How well do first-principles methods describe Nb (Im-3m)?

Bulk modulus
- calculated, OFR2: 180 GPa
- calculated, PBE+D3: 183 GPa
- calculated, HSE06: 182 GPa
- calculated, LAK: 159.8 GPa
- calculated, PBEsol: 183.4 GPa
- calculated, vdW-DF2: 155 GPa
- calculated, SCAN: 178 GPa
- calculated, LDA: 192.2 GPa
- calculated, PBE+D3(BJ)-ATM+SOC: 182.7 GPa
- calculated, PBE: 170.7 GPa
- calculated, TPSS: 178.5 GPa
- calculated, rVV10: 171 GPa
- calculated, PW91: 171.2 GPa
- calculated, r2SCAN: 176 GPa
- measured: 170.2 GPa (300 K)
- measured: 170.7 GPa (298 K, ultrasonic pulse superposition)
- measured: 170.3 GPa (bcc)

Cohesive energy
- calculated, r²SCAN+rVV10: 6.77 eV/atom
- calculated, PBE: 6.99 eV/atom
- calculated, r2SCAN: 6.43 eV/atom
- measured: 722 kJ/mol, or 7.48 eV per atom (heat of sublimation)
- measured: 7.57 eV per atom (0 K)

Density
- calculated, PBEsol: 8.834 g/cm³
- calculated, LDA: 9.018 g/cm³
- calculated, PBE: 8.532 g/cm³
- calculated, r2SCAN: 8.57 g/cm³
- calculated, r²SCAN+rVV10: 8.64 g/cm³
- measured: 8.57 g/cm³ (cubic, 298 K)
- measured: 8.55 g/cm³ (annealed sheet)
- measured: 8.58 g/cm³ (bcc, 293 K, X-ray diffraction)

Resistivity at 300 K
- calculated, PBEsol: 16.31 μΩ cm
- calculated, r2SCAN: 19.21 μΩ cm
- measured: 14 μΩ cm (single crystal, 300 K, dc four-lead)
- measured: 14.6 μΩ cm (bcc, 293 K)

Shear modulus
- calculated, WC: 27.62 GPa
- calculated, CHGNet 0.3.0 (machine-learned potential): 9.63 GPa
- calculated, MS2: 22.55 GPa
- calculated, optB86b-vdW: 25.2 GPa
- calculated, vdW-DF3-opt2: 24.9 GPa
- calculated, r²SCAN+rVV10: 25.8 GPa
- calculated, GFN1-xTB (tight binding): 35.59 GPa
- calculated, PBEsol: 30.44 GPa
- calculated, RPBE: 27.21 GPa
- calculated, r2SCAN: 24 GPa
- calculated, rev-vdW-DF2: 23.8 GPa
- calculated, LDA: 23.2 GPa
- calculated, optB88-vdW: 16.77 GPa
- calculated, PBE: 27.62 GPa
- measured: 37.5 GPa (bcc, polycrystal, 298 K)
- measured: 38 GPa (bcc)
- measured: 37.2 GPa (293 K)

Resistivity times mean free path
- calculated, PBE+SOC: 3.989 10⁻¹⁶ Ω m²
- calculated, PW91: 3.835 10⁻¹⁶ Ω m²
- calculated, revTPSS: 3.906 10⁻¹⁶ Ω m²
- calculated, vdW-DF2: 4.104 10⁻¹⁶ Ω m²
- calculated, LDA: 3.766 10⁻¹⁶ Ω m²
- calculated, AM05: 3.847 10⁻¹⁶ Ω m²
- calculated, PBE: 3.953 10⁻¹⁶ Ω m²
- calculated, LAK: 4.279 10⁻¹⁶ Ω m²
- calculated, revPBE: 4.001 10⁻¹⁶ Ω m²
- calculated, BLYP: 3.778 10⁻¹⁶ Ω m²
- calculated, r2SCAN: 3.965 10⁻¹⁶ Ω m²
- calculated, optB86b-vdW: 3.86 10⁻¹⁶ Ω m²
- calculated, PBEsol: 3.841 10⁻¹⁶ Ω m²
- calculated, SCAN: 3.968 10⁻¹⁶ Ω m²
- measured: 3.7 10⁻¹⁶ Ω m² (the empirical constant of Goodman and Kuhn)
- measured: 3.72 10⁻¹⁶ Ω m² (the material constant of Mayadas et al.)